Calculated properties

Task: estimate the r2SCAN result for CuIn5S8 (P-42m).
Answer: effective mass of electrons 0.21 m_e
When CuIn5S8 (alloy, Fd-3m) is measured, the electron mass is 0.2 m_e (fit to temperature-dependent Hall data).

Task: estimate the r2SCAN+rVV10 result for C7H7NO (P21/c).
Answer: effective mass of electrons 3.70 m_e

Q: What does r2SCAN+rVV10 give for ZrSe2S (P21/m)?
A: The effective mass of electrons is 0.55 m_e.

Q: What does r2SCAN+rVV10 give for C11H16Cl2N2OPdS (P-1)?
A: The effective mass of electrons is 18.00 m_e.